1. rock-salt barium monotelluride (BaTe): DFT (PBEsol) mean linear thermal expansion coefficient at 300 K 14.64 10⁻⁶/K, mean Grüneisen parameter at 300 K 1.453, heat capacity at constant pressure at 300 K 50.16 J/(mol K), entropy at 298.15 K 99.98 J/(mol K) [experiment: standard entropy = 99.6 J/(mol K) (298 K)]
2. oP10-iron tetraboride (FeB4): PET-OMAD-S (machine-learned potential) mean linear thermal expansion coefficient at 300 K 6.821 10⁻⁶/K, mean Grüneisen parameter at 300 K 1.444, heat capacity at constant pressure at 300 K 76.80 J/(mol K), entropy at 298.15 K 51.60 J/(mol K)
3. scandium trialuminide (ScAl3) (R-3m, rhombohedral): DFT (PBEsol) mean linear thermal expansion coefficient at 300 K 12.45 10⁻⁶/K, mean Grüneisen parameter at 300 K 1.568, heat capacity at constant pressure at 300 K 91.12 J/(mol K), entropy at 298.15 K 93.24 J/(mol K) [experiment: ScAl3 (Pm-3m): linear thermal expansion coefficient = 16 10⁻⁶/K (polycrystal, 298 to 1173 K, push-rod dilatometry)]
4. Rh3MgIn2 (P-3m1, trigonal): DFT (PBEsol) mean linear thermal expansion coefficient at 300 K 9.964 10⁻⁶/K, mean Grüneisen parameter at 300 K 1.952, heat capacity at constant pressure at 300 K 144.18 J/(mol K), entropy at 298.15 K 196.74 J/(mol K)
5. FeSi (Pm-3m): DFT-LDA mean linear thermal expansion coefficient at 300 K 8.731 10⁻⁶/K, mean Grüneisen parameter at 300 K 2.046, heat capacity at constant pressure at 300 K 42.64 J/(mol K), entropy at 298.15 K 38.20 J/(mol K) [experiment: FeSi (P213): linear thermal expansion coefficient = 12.7 10⁻⁶/K (293 to 1343 K), heat capacity = 11.4 cal/(mol K) (298 K); FeSi (ε, P213): standard entropy = 11 cal/(mol K) (298 K)]
6. AlB2-type scandium diboride (ScB2) (P6/mmm, hexagonal): DFT (PBEsol) mean linear thermal expansion coefficient at 300 K 5.646 10⁻⁶/K, mean Grüneisen parameter at 300 K 1.240, heat capacity at constant pressure at 300 K 48.81 J/(mol K), entropy at 298.15 K 33.12 J/(mol K) [experiment: linear thermal expansion coefficient = 7.1 10⁻⁶/K (293 to 873 K, average over directions)]
7. BaMg2As2 (C2/m, monoclinic): PET-OMAD-S (machine-learned potential) mean linear thermal expansion coefficient at 300 K 14.49 10⁻⁶/K, mean Grüneisen parameter at 300 K 1.369, heat capacity at constant pressure at 300 K 119.95 J/(mol K), entropy at 298.15 K 175.15 J/(mol K)
8. defect chalcopyrite zinc selenogallate (ZnGa2Se4): PET-OMAD-S (machine-learned potential) mean linear thermal expansion coefficient at 300 K 10.66 10⁻⁶/K, mean Grüneisen parameter at 300 K 0.784, heat capacity at constant pressure at 300 K 166.53 J/(mol K), entropy at 298.15 K 254.66 J/(mol K) [experiment: ZnGa2Se4 (phase not stated): heat capacity = 166.6 J/(mol K) (300 K, smoothed values)]
9. Ca3CdF8 (Pm-3m, cubic): DFT (PBEsol) mean linear thermal expansion coefficient at 300 K 18.11 10⁻⁶/K, mean Grüneisen parameter at 300 K 1.827, heat capacity at constant pressure at 300 K 272.4 J/(mol K), entropy at 298.15 K 290.9 J/(mol K)
10. chalcopyrite MgSnAs2 (I-42d, tetragonal): PET-OMAD-S (machine-learned potential) mean linear thermal expansion coefficient at 300 K 3.175 10⁻⁶/K, mean Grüneisen parameter at 300 K 0.331, heat capacity at constant pressure at 300 K 93.52 J/(mol K), entropy at 298.15 K 143.72 J/(mol K)
11. Sc2RuIr (P4/mmm): r2SCAN meta-GGA mean linear thermal expansion coefficient at 300 K 7.981 10⁻⁶/K, mean Grüneisen parameter at 300 K 1.690, heat capacity at constant pressure at 300 K 95.12 J/(mol K), entropy at 298.15 K 123.36 J/(mol K)
12. A15 Mo3Al (Pm-3n, cubic): PET-OMAD-S (machine-learned potential) mean linear thermal expansion coefficient at 300 K 6.075 10⁻⁶/K, mean Grüneisen parameter at 300 K 1.662, heat capacity at constant pressure at 300 K 90.12 J/(mol K), entropy at 298.15 K 99.56 J/(mol K) [experiment: linear thermal expansion coefficient = 7.7 10⁻⁶/K]
13. CsCl-type RhMg: DFT (PBEsol) mean linear thermal expansion coefficient at 300 K 11.95 10⁻⁶/K, mean Grüneisen parameter at 300 K 1.772, heat capacity at constant pressure at 300 K 47.18 J/(mol K), entropy at 298.15 K 59.78 J/(mol K)
14. CaCd3F8 (Pm-3m): DFT (PBEsol) mean linear thermal expansion coefficient at 300 K 17.73 10⁻⁶/K, mean Grüneisen parameter at 300 K 1.964, heat capacity at constant pressure at 300 K 276.0 J/(mol K), entropy at 298.15 K 318.6 J/(mol K)
15. Y3AlN (Pm-3m, cubic): PET-OMAD-S (machine-learned potential) mean linear thermal expansion coefficient at 300 K 8.933 10⁻⁶/K, mean Grüneisen parameter at 300 K 1.338, heat capacity at constant pressure at 300 K 113.90 J/(mol K), entropy at 298.15 K 147.05 J/(mol K)
16. CaCd2C3N6 (C2/m, monoclinic): r2SCAN meta-GGA mean linear thermal expansion coefficient at 300 K 9.462 10⁻⁶/K, mean Grüneisen parameter at 300 K 1.118, heat capacity at constant pressure at 300 K 208.2 J/(mol K), entropy at 298.15 K 237.8 J/(mol K)